Simulation summary

At the PBE level, cubic zinc(II) selenide (external pressure of 2 GPa) shows a calculated smallest direct gap of 1.275 eV. Measurements on ZnSe (F-43m) at ambient pressure find a band gap of 2.7 eV (bulk).
At the r2SCAN level, NaMn2TlAs2 (P4/nmm) shows a volume of 22.5 Å³/atom.
At the r2SCAN level, Ba2CdSe3 (Pnma) shows an electronic permittivity by r2SCAN of 5.62.
According to PET-OMAD-S (machine-learned potential), α-boron ((10-10) biaxial strain, ε = -0.8%) has an energy relative to the unstrained cell of 1.612 meV/atom and a mean in-plane stress, positive in tension of -4.535 GPa.
According to PBEsol, AlB2-type yttrium diboride (uniaxial strain ∥ [11-20]: +1%) has a lowest optical phonon at the zone centre (negative if imaginary) of 354.4 cm⁻¹, an electron-phonon coupling constant λ of 0.381 and an electrons' mean free path at 300 K of 9.945 nm.
At the PBEsol level, L12 LuAl3 (Pm-3m) shows a density of 5.961 g/cm³, a mean distance to the nearest neighbour of 2.932 Å, a lattice constant a of 4.146 Å and a mean distance from the Al site to its 12 nearest neighbours of 2.932 Å. When it is measured, a = 4.191 Å (powder, X-ray diffraction).
At the r2SCAN+rVV10 level, CoMnSe2 (Cm) shows a calculated band gap of 0.11 eV.
According to r2SCAN, Sr2TiSnO6 (P4/mmm) (external pressure of 7.5 GPa) (remark: doubtful) has a mean electron effective mass of 1.80 m_e.
At the HSE06 level, Si2P4O3F2 (P21) shows a calculated least direct gap of 1.24 eV.
At the PBE level, Zr4Ru5Rh2As6 (I4/mmm) shows a net magnetic moment of 0.00 μB/atom.
According to a calculation of effective masses (r2SCAN on HSE06's structure, without spin-orbit coupling), β-InGaO3 has a mean hole mass of 3.84 mₑ, a density-of-states mass of the electrons of 0.24 mₑ, an electron mass in the lightest direction of 0.24 mₑ, an electron mass in the heaviest direction of 0.26 mₑ, an electrons' distance to the next band at their edge of 3.88 eV and a density-of-states mass of the holes of 12.56 mₑ.
At the r2SCAN level, Li2AuAs (P63/mmc) shows a volume of 16.9 Å³/atom.
According to LDA, La4Ac2B2N7 (C2/m) has a net magnetic moment of 0.00 μB/atom.
At the r2SCAN+U, with Eu²⁺ and U = 5 eV level, Eu2HClF2 (Pmn21) shows a position of the lowest empty 4f level by r2SCAN+U of 11.9 eV and a position of the highest filled 4f level by r2SCAN+U of 1.3 eV.
At the r2SCAN level, Ca2PtRhO6 (P21/m) shows a spin polarisation of a current along its best direction of 0.0 %, a largest altermagnetic splitting of 0.00 eV, a mean altermagnetic splitting of 0.000 eV and a lead of the best altermagnetic order over the best other of -5.5 meV per magnetic atom.
At the HSE06 level, Ba2HgAs2 (Cmc21) shows a calculated least direct gap of 0.64 eV.
At the HSE (33% exact exchange) defect energies in mass action level, beryllium-doped GaAs containing 40 mol% AlAs, with a dopant concentration of 10^19 cm⁻³, grown at 900 °C and anion share 0.7 shows a log10 of the holes per cm³ of 19.00 and a supersaturation of -0.316 eV.
According to PW91, cadmium sulphide (P63/mmc) (external pressure of 3 GPa) has a calculated band gap of 0.65 eV. As measured, CdS (wurtzite, P63mc) at ambient pressure has a band gap of 2.45 eV.
At the r2SCAN+rVV10 level, Ca2CeO2F4 (P-3m1) shows a calculated band gap of 2.57 eV.
According to r2SCAN, rock salt sodium bromide (Fm-3m) has a density of 3.24 g/cm³ and a cohesive energy of 3.01 eV/atom. When NaBr (Fm-3m) is measured, the density is 3.205 g/cm³ (cubic, 290.65 K) and the cohesive energy is 3.05 eV per atom (from formation heats).
At the PBEsol level, ordered Ge0.5Si0.5C (P-4m2) (+2% biaxial strain in (100), no Poisson relaxation) shows a mean distance to the nearest neighbour of 1.935 Å, a shortest distance from Ge to its first shell of neighbours of 1.985 Å and a longest distance from Ge to its first shell of neighbours of 2.000 Å.
At the LAK level, LiBaP (P-6m2) shows a density of 3.75 g/cm³ and an energy above competing phases of 40 meV/atom.
According to r2SCAN, LuCoSi (Pnma) has a bulk modulus of 121 GPa.
According to PET-OMAD-S (machine-learned potential), CaAl2Ge2 (P-3m1) has a volume of 21.2 Å³/atom. As measured, it has a volume of 21.68 Å³/atom (293 K, diffraction).